Formula  Symmetry  System  Theory  Remark  Result  expt.
G-phase MnAl12  -  Ga-on-Al substitution (Ga_{Al}), substituted fraction x = 1/24  OFR2  doubtful: it includes the strain energy of another functional's geometry  substitution energy 0.1 eV  -
LiYbCu2P2 (lithium ytterbium copper phosphide)  P-3m1, no. 164  -  DFT-r2SCAN  -  log-log slope of magnetic moment versus volume 0.14; K 89.1 GPa  -
CuPS3  C2/m, no. 12  -  DFT-r2SCAN  elastically unstable  ρ_calc 2.95 g/cm^3  -
Rh6Ir2Zn intermetallic  C2/m, no. 12  -  DFT-r2SCAN  -  ε2 at 0.5 eV excluding the intraband (Drude) term 237; ε2 at 0.75 eV excluding the intraband (Drude) term 159; ε2 at 1 eV excluding the intraband (Drude) term 113; ε2 at 1.25 eV excluding the intraband (Drude) term 82; ε2 at 1.5 eV excluding the intraband (Drude) term 58; ε2 at 2 eV excluding the intraband (Drude) term 33  -
LaRu2In2B (lanthanum ruthenium indium boride)  P4/mmm, no. 123  -  DFT-r2SCAN  -  shear modulus G 84.4 GPa; Young's modulus (Y) 208 GPa; Poisson's ratio 0.23; ρ_calc 8.59 g/cm^3; K 129 GPa; universal elastic anisotropy (AU) 0.17  -
ScGa7N8  Cm  V on Sc's site  DFT-HSE06  further charges may be stable  E_ZPL (hole capture, initial charge 0) 2.05 eV; reorganisation energy λ for hole capture by a centre of charge 0 0.69 eV; average phonon energy ⟨ħω⟩ for hole trapping at a defect of charge 0 81 meV; lower limit of the Huang-Rhys parameter for hole capture at q = 0 8.5; classical barrier height Eb for nonradiative h⁺ capture at q = 0 0.68 eV; luminescence band maximum for radiative capture of a hole by the defect with charge 0 1.37 eV  -
LaPdSbO6  P312  La on Pd's site, in equilibrium with the phases into which the crystal would decompose  r2SCAN with HSE06 band edges  further charges may be stable  defect formation energy of the +1 charge state for EF at the valence band edge 3.80 eV; defect formation energy of the 0 charge state for EF at the valence band edge 3.42 eV; defect formation energy of the -1 charge state for EF at the valence band edge 4.16 eV  -
TlSe-type TlInS2  I4/mcm  -  r2SCAN+rVV10  -  electron density-of-states effective mass 0.42 m_0; effective density of states at the conduction band edge at 300 K 6.9e+18 per cm³; energy separation to the next conduction band 1.72 eV; hole effective mass 0.57 m_0; hole density-of-states effective mass 0.69 m_0; effective density of states in the valence band at 300 K 1.4e+19 per cm³  -
Ir3PdGa4 intermetallic  P4/mmm, no. 123  -  DFT-r2SCAN  -  width of the photon-energy range with hyperbolic dispersion 0.00 eV; mean interband ε″ (800–2500 nm) 32  -
Ca4IrZn3 intermetallic  Pmm2, no. 25  -  DFT-r2SCAN  -  average QTAIM atomic volume of Ca 16.2 Å³; average QTAIM atomic volume of Ir 37.9 Å³; average QTAIM atomic volume of Zn 32.5 Å³  -
CaPd2Al3 intermetallic  P6/mmm, no. 191  (10-10) facet, top layer Pd, then Ca  DFT-r2SCAN  -  workfunction 3.4 eV  -
ScAlTe3 (scandium aluminum telluride)  Pmm2, no. 25  superlattice, 2/2 stacking  WC  doubtful: it includes the strain energy of another functional's geometry  E_form -0.6 eV per atom  -
titanium oxybromide (TiOBr)  Pmmn, no. 59  -  r2SCAN+U+rVV10  -  average QTAIM atomic volume of Ti 9.1 Å³; average QTAIM atomic volume of O 13.3 Å³; average QTAIM atomic volume of Br 34.2 Å³  -
calcium peroxide (CaO2)  Immm, no. 71  -  DFT-r2SCAN  -  hole effective mass along [010] 1.2 m_0; hole effective mass along a 1.3 m_0; hole effective mass along the c axis 1.4 m_0  -
Si2TeSe3  Cm  holes  r2SCAN + spin-orbit coupling  -  peak relaxation-time-normalized power factor at 300 K 11 ×10¹⁰ W/(m K² s); peak relaxation-time-normalized power factor at 600 K 23 ×10¹⁰ W/(m K² s); peak relaxation-time-normalized power factor at 900 K 27 ×10¹⁰ W/(m K² s)  -
SrAg2GeS4  I222, no. 23  -  DFT-HSE06  -  E_form -0.9 eV per atom  -
YAgMgTe3 (yttrium silver magnesium telluride)  P2_1/m, no. 11  holes in the valence band  r2SCAN + spin-orbit coupling  The undoped crystal's own electrons and holes change the coefficient by 10 μV/K or more up to 10¹⁸ per cm³ at 600 K and up to 10¹⁹ at 900 K, and the second set's often at heavier doping and lower temperature too. Those values, of which some even have their sign reversed, hang on the gap, and on giving electrons and holes the same relaxation time. r2SCAN usually makes a gap too narrow. HSE06 gives these bands a gap of 0.89 eV  thermoelectric power at 600 K and a carrier density of 1e+18 cm⁻³ 509 μV K⁻¹; thermoelectric power at 600 K and a carrier density of 1e+19 cm⁻³ 346 μV K⁻¹; thermoelectric power at 600 K and a carrier density of 1e+20 cm⁻³ 181 μV K⁻¹; thermoelectric power at 600 K and a carrier density of 1e+21 cm⁻³ 75 μV K⁻¹  -
strontium hafnate (SrHfO3)  Cmcm, no. 63  uniaxial strain ∥ [100]: -2%  WC  -  theoretical minimum direct band gap 3.648 eV  SrHfO3 (Pnma): band gap 6.1 eV (film, spectroscopic ellipsometry)
Hf4SeS3Te4  Cm, no. 8  -  rev-vdW-DF2  -  volume 27 Å^3/atom  -
CaYBiSe4 (calcium yttrium bismuth selenide)  P2/m, no. 10  -  r2SCAN+rVV10  -  E_form -1.6 eV per atom  -
InAlO2 (indium aluminum oxide)  R-3m, no. 166  -  DFT-r2SCAN  -  shear modulus G 101 GPa; Young's modulus (Y) 253 GPa  -
Rb3K2CuAsP  R3m, no. 160  -  GAM  -  theoretical bandgap energy 0.4 eV  -
Pm-3n Cr3Si(100) on Pnma Co2Si(100)  -  -  r2SCAN+rVV10  -  interfacial work of separation 5.20 J/m^2; shortest film–substrate distance 2.15 Å; CPD 0.0829 eV  -
PaON  F-43m, no. 216  -  DFT-r2SCAN  -  formation energy relative to the convex hull 14 meV atom⁻¹; E_coh 7.68 eV per atom; ρ_calc 11.01 g/cm^3; heat of formation with spin-orbit effects included -3.030 eV per atom  -
MoAl3 intermetallic  Immm, no. 71  -  DFT-r2SCAN  -  4d-projected local density of states at the Fermi level per eV per molybdenum atom 0.68; 3p-projected local density of states at the Fermi level per eV per aluminum atom 0.15  -
Ni3SnS4 (nickel tin sulfide)  C2, no. 5  119Sn Mössbauer effect  DFT-r2SCAN  -  Sn isomer shift relative to CaSnO3 or SnO2 2.00 mm/s; Sn quadrupole splitting -0.10 mm/s; Vzz(Sn) 1.06 ×10²¹ V/m²; EFG asymmetry (Sn) 0.94  -
TaNbV2O6 (tantalum niobium vanadium oxide)  R3, no. 146  -  r2SCAN+U and HSE06  -  C11 250 GPa; C12 121 GPa; C13 156 GPa; C33 265 GPa; C44 107 GPa; C14 -25.2 GPa  -
AuSn4 intermetallic  I4_1/a, no. 88  -  DFT-r2SCAN  -  Bader partial charge averaged over Au sites -0.89 e; Bader partial charge averaged over Sn sites 0.22 e  -
La2Pd2O5 (lanthanum palladium oxide)  P4_2/m, no. 84  shear strain of +3% between the [001] and [110] directions  DFT-r2SCAN  -  min. optical phonon freq. at Γ (imag. as negative) 95.78 cm^-1; one-third of the trace of the high-frequency dielectric tensor 6.572; mean long-wavelength refractive index 2.563  -
ZrCoGa  P-62m  neutral Zr vacancy, Zr-rich  DFT-r2SCAN  -  formation energy E_f 4.0 eV  -
ferrous metasilicate (FeSiO3)  P2_1/c, no. 14  -  r2SCAN+U  -  formation energy relative to the convex hull 0.0 meV atom⁻¹; ρ_calc 3.97 g/cm^3  density 4.005 g/cm³ (clinoferrosilite, 298 K, X-ray diffraction)
C20H16N2O  P-1, no. 2  -  r2SCAN + spin-orbit coupling  -  valence-band spin splitting 0.00 meV; linear spin-splitting coefficient for holes 0.00 eV Å; CB spin splitting 0.00 meV; spin-splitting parameter α of the conduction band 0.00 eV Å  -